Simulation summary

According to DFT-PBEsol, Mg₂MnPd₃(101̄0) (P3̄m1, trigonal) (7.6 Å thick film) (remark: not the ground state) has a density of states within about 0.2 eV of the Fermi level of 0.402 states/eV per atom and a spin polarisation near the Fermi level of -12.04 %.
According to DFT (r2SCAN), BaCa₂Ga₂Al₃ (P6₃/mmc, hexagonal) has an energy of formation of -0.5 eV/atom.
At the r2SCAN+U shifted to the HSE06 gap level, CeYCl₅ (P2₁/m, monoclinic) shows a computed onset above band gap of 0.46 eV, an onset of direct absorption at 10 per μm of 1.50 eV, a direct absorption at 589 nm of 0.52 per μm and an efficiency of an ideal solar cell 0.5 μm thick by direct absorption of 17.7 %.
According to DFT (r2SCAN), Hf2Fe (Fd-3m) has an elastic constant (C11) of 194 GPa, an elastic constant (C12) of 86.6 GPa and an elastic constant (C44) of 54.6 GPa.
According to r2SCAN with HSE06 band edges, Br at the Se position (Br_Se) in AgCu₂PSe₄ (I4̄2m, tetragonal) (optimal growth conditions for forming the defect) (remark: further charges may be stable) has a formation energy with Fermi level in mid gap of 1.44 eV.
At the DFT (r2SCAN) level, the 119Sn Mössbauer spectrum of Zr10AlSnSb4 (I422) shows an isomer shift against CaSnO3 or SnO2 (Sn) of 1.61 mm/s, a quadrupole splitting (Sn) of -0.59 mm/s, a field gradient Vzz (Sn) of 7.18 ×10²¹ V/m² and a field gradient's asymmetry (Sn) of 0.00.
At the DFT (r2SCAN) level, Zr₃Co₅B₂ (P4/mbm, tetragonal) shows a plasma frequency of 2.85 eV, a rms Fermi velocity of 2.88 ×10⁵ m/s, a resistivity times mean free path of 19.4 ×10⁻¹⁶ Ω m², a lowest plasma frequency of 2.10 eV, a highest plasma frequency of 3.94 eV and a resistivity times mean free path along best axis of 11.4 ×10⁻¹⁶ Ω m².
According to DFT (r2SCAN), InCr₄Se₈ (F4̄3m, cubic) has a nearest neighbours (Cr–Se) of 2.49 Å and a nearest neighbours (In–Se) of 2.57 Å.
At the DFT (r2SCAN) level, Ca₄TiN₄ (P1̄, triclinic) shows a hole mass (harmonic mean over directions) of 1.585 m_e.
At the DFT (r2SCAN) level, CeEuB₈ (Cmmm, orthorhombic) shows a net moment of 0.0 μB/atom.
Experimentally, GeO2 (rutile, P42/mnm) has a band gap of 4.68 eV (10 K, optical absorption). According to hybrid DFT (HSE06), β-cristobalite-type germanium(IV) oxide (I4̄2d, tetragonal) has a computed band gap of 5.8 eV.
According to DFT (r2SCAN), Hf₂BiP (P6₃/mmc, hexagonal) has a volume of 21 Å³/atom.